Computed values

PET-OMAD-S (machine-learned potential) run on AlInNb2O8 (space group Cm) finished: directionally averaged linear coefficient of thermal expansion (CTE) at 300 K = 2.402 10⁻⁶/K, average Grüneisen parameter at 300 K = 0.500, CP(T = 300 K) = 225.5 J/(mol K), entropy at 298.15 K = 226.6 J/(mol K)
PET-OMAD-S (machine-learned potential) run on zircon-type bismuth vanadium tetraoxide (BiVO4) finished: directionally averaged linear coefficient of thermal expansion (CTE) at 300 K = 8.391 10⁻⁶/K, CTE perpendicular to c at 300 K = 6.230 10⁻⁶/K, linear thermal expansion coefficient parallel to the c axis at 300 K = 12.71 10⁻⁶/K, average Grüneisen parameter at 300 K = 1.256, CP(T = 300 K) = 118.14 J/(mol K), entropy at 298.15 K = 145.92 J/(mol K); vs observed: BiVO4 (monoclinic, C2/c): linear thermal expansion coefficient 4.664 10⁻⁶/K (ceramic, 298 to 508 K, dilatometry)
DFT-r2SCAN run on cubic mercury difluoride (HgF2) finished: directionally averaged linear coefficient of thermal expansion (CTE) at 300 K = 18.97 10⁻⁶/K, average Grüneisen parameter at 300 K = 2.293, CP(T = 300 K) = 71.49 J/(mol K), entropy at 298.15 K = 97.53 J/(mol K)
DFT-PBEsol run on CuAu3In8 (space group Pm-3m) finished: directionally averaged linear coefficient of thermal expansion (CTE) at 300 K = 18.00 10⁻⁶/K, average Grüneisen parameter at 300 K = 2.138, CP(T = 300 K) = 305.9 J/(mol K), entropy at 298.15 K = 544.3 J/(mol K)
PET-OMAD-S (machine-learned potential) run on ordered HfSi0.5Ge0.5O4 (space group I-4m2, #119) finished: directionally averaged linear coefficient of thermal expansion (CTE) at 300 K = 2.926 10⁻⁶/K, average Grüneisen parameter at 300 K = 0.721, CP(T = 300 K) = 106.14 J/(mol K), entropy at 298.15 K = 101.82 J/(mol K)
DFT (LDA) run on fcc elemental lead (Pb) finished: directionally averaged linear coefficient of thermal expansion (CTE) at 300 K = 22.01 10⁻⁶/K, average Grüneisen parameter at 300 K = 2.459, CP(T = 300 K) = 26.36 J/(mol K), entropy at 298.15 K = 61.68 J/(mol K); vs observed: linear thermal expansion coefficient 29.1 10⁻⁶/K (293 to 373 K, 99.9% pure), Grüneisen parameter 2.73 (298 K, from thermal expansion data), heat capacity 26.9 J/(mol K) (fcc, 293 K), standard entropy 64.8 J/(mol K) (298.15 K, evaluated compilation)
DFT-PBEsol run on ZrP (space group Fm-3m) finished: directionally averaged linear coefficient of thermal expansion (CTE) at 300 K = 8.496 10⁻⁶/K, average Grüneisen parameter at 300 K = 1.809, CP(T = 300 K) = 45.52 J/(mol K), entropy at 298.15 K = 53.16 J/(mol K)
DFT-PBEsol run on chalcopyrite copper aluminium ditelluride (CuAlTe2) finished: directionally averaged linear coefficient of thermal expansion (CTE) at 300 K = 6.791 10⁻⁶/K, average Grüneisen parameter at 300 K = 0.814, CP(T = 300 K) = 94.20 J/(mol K), entropy at 298.15 K = 150.48 J/(mol K); vs observed: linear thermal expansion coefficient 9.13 10⁻⁶/K (chalcopyrite, powder, 298 K, average over directions, (2a+c)/3, X-ray diffraction)
PET-OMAD-S (machine-learned potential) run on palladium monosulfide (PdS) (space group P4_2/mmc, #131) finished: directionally averaged linear coefficient of thermal expansion (CTE) at 300 K = 9.200 10⁻⁶/K, average Grüneisen parameter at 300 K = 1.271, CP(T = 300 K) = 44.40 J/(mol K), entropy at 298.15 K = 57.00 J/(mol K); vs observed: PdS (P42/m): heat capacity 43.64 J/(mol K) (298.15 K, adiabatic), standard entropy 46 J/(mol K) (298 K)
DFT-r2SCAN run on NiPd3O4 (space group Fmmm, #69) finished: directionally averaged linear coefficient of thermal expansion (CTE) at 300 K = 5.189 10⁻⁶/K, average Grüneisen parameter at 300 K = 1.043, CP(T = 300 K) = 153.52 J/(mol K), entropy at 298.15 K = 154.24 J/(mol K)
DFT-r2SCAN run on rutile SnO2 (space group P42/mnm) finished: directionally averaged linear coefficient of thermal expansion (CTE) at 300 K = 3.440 10⁻⁶/K, average Grüneisen parameter at 300 K = 0.836, CP(T = 300 K) = 55.35 J/(mol K), entropy at 298.15 K = 51.90 J/(mol K); vs observed: linear thermal expansion coefficient 3.4 10⁻⁶/K (300 K, average over axes), Grüneisen parameter 0.892 (rutile, 298 K, thermodynamic, from measured expansion, bulk modulus and heat capacity), heat capacity 52.6 J/(mol K) (tetragonal, 298 K), standard entropy 49 J/(mol K) (tetragonal, 298.15 K)
PET-OMAD-S (machine-learned potential) run on YVO4 (space group I41/amd) finished: directionally averaged linear coefficient of thermal expansion (CTE) at 300 K = 4.066 10⁻⁶/K, average Grüneisen parameter at 300 K = 0.679, CP(T = 300 K) = 112.20 J/(mol K), entropy at 298.15 K = 116.16 J/(mol K); vs observed: linear thermal expansion coefficient 7.3 10⁻⁶/K, heat capacity 115 J/(mol K) (zircon, 298 K)
DFT-PBEsol run on LaPd2As2 (space group Fmmm) finished: directionally averaged linear coefficient of thermal expansion (CTE) at 300 K = 15.72 10⁻⁶/K, average Grüneisen parameter at 300 K = 2.644, CP(T = 300 K) = 126.05 J/(mol K), entropy at 298.15 K = 209.70 J/(mol K)
PET-OMAD-S (machine-learned potential) run on Ti3AlC (space group Pm-3m) finished: directionally averaged linear coefficient of thermal expansion (CTE) at 300 K = 5.869 10⁻⁶/K, average Grüneisen parameter at 300 K = 1.105, CP(T = 300 K) = 101.85 J/(mol K), entropy at 298.15 K = 104.15 J/(mol K)
DFT-r2SCAN run on B2 cobalt monoaluminide (CoAl) (space group Pm-3m, #221) finished: directionally averaged linear coefficient of thermal expansion (CTE) at 300 K = 8.480 10⁻⁶/K, average Grüneisen parameter at 300 K = 1.604, CP(T = 300 K) = 43.32 J/(mol K), entropy at 298.15 K = 40.78 J/(mol K); vs observed: standard entropy 54.4 J/(mol K) (cubic, 298 K)
DFT-r2SCAN run on In4BiSb3 (space group P-43m, #215) finished: directionally averaged linear coefficient of thermal expansion (CTE) at 300 K = 5.824 10⁻⁶/K, average Grüneisen parameter at 300 K = 0.650, CP(T = 300 K) = 194.56 J/(mol K), entropy at 298.15 K = 361.84 J/(mol K)
DFT-PBEsol run on rock-salt ScS (space group Fm-3m) finished: directionally averaged linear coefficient of thermal expansion (CTE) at 300 K = 12.38 10⁻⁶/K, average Grüneisen parameter at 300 K = 1.871, CP(T = 300 K) = 46.28 J/(mol K), entropy at 298.15 K = 52.30 J/(mol K)
DFT-r2SCAN run on CsCl-type TiRu finished: directionally averaged linear coefficient of thermal expansion (CTE) at 300 K = 6.176 10⁻⁶/K, average Grüneisen parameter at 300 K = 1.629, CP(T = 300 K) = 46.02 J/(mol K), entropy at 298.15 K = 51.82 J/(mol K)
PET-OMAD-S (machine-learned potential) run on chalcopyrite CuBSe2 (space group I-42d, #122) finished: directionally averaged linear coefficient of thermal expansion (CTE) at 300 K = 7.829 10⁻⁶/K, average Grüneisen parameter at 300 K = 1.056, CP(T = 300 K) = 85.56 J/(mol K), entropy at 298.15 K = 108.32 J/(mol K)
DFT-PBEsol run on tetragonal LaVO4 (space group I41/amd) finished: directionally averaged linear coefficient of thermal expansion (CTE) at 300 K = 3.347 10⁻⁶/K, average Grüneisen parameter at 300 K = 0.535, CP(T = 300 K) = 114.00 J/(mol K), entropy at 298.15 K = 127.50 J/(mol K); vs observed: LaVO4 (P21/c): linear thermal expansion coefficient 9.74 10⁻⁶/K (303 to 1173 K, high-temperature powder XRD)
PET-OMAD-S (machine-learned potential) run on antiperovskite La3InN (space group Pm-3m, #221) finished: directionally averaged linear coefficient of thermal expansion (CTE) at 300 K = 8.113 10⁻⁶/K, average Grüneisen parameter at 300 K = 1.067, CP(T = 300 K) = 121.55 J/(mol K), entropy at 298.15 K = 237.75 J/(mol K)
PET-OMAD-S (machine-learned potential) run on tantalum diphosphide (TaP2) (space group P-1, #2) finished: directionally averaged linear coefficient of thermal expansion (CTE) at 300 K = 4.799 10⁻⁶/K, average Grüneisen parameter at 300 K = 0.988, CP(T = 300 K) = 65.37 J/(mol K), entropy at 298.15 K = 70.41 J/(mol K)
PET-OMAD-S (machine-learned potential) run on L12 Ni3Sn (space group Pm-3m, #221) finished: directionally averaged linear coefficient of thermal expansion (CTE) at 300 K = 11.29 10⁻⁶/K, average Grüneisen parameter at 300 K = 1.881, CP(T = 300 K) = 95.44 J/(mol K), entropy at 298.15 K = 123.68 J/(mol K); vs observed: Ni3Sn (P63/mmc): heat capacity 23.821 cal/(mol K) (298 K); Ni3Sn (β'): standard entropy 131.4 J/(mol K) (298 K)
PET-OMAD-S (machine-learned potential) run on CuAgHgSiTe4 (space group I-4, #82) finished: directionally averaged linear coefficient of thermal expansion (CTE) at 300 K = 6.139 10⁻⁶/K, average Grüneisen parameter at 300 K = 0.671, CP(T = 300 K) = 191.76 J/(mol K), entropy at 298.15 K = 358.24 J/(mol K)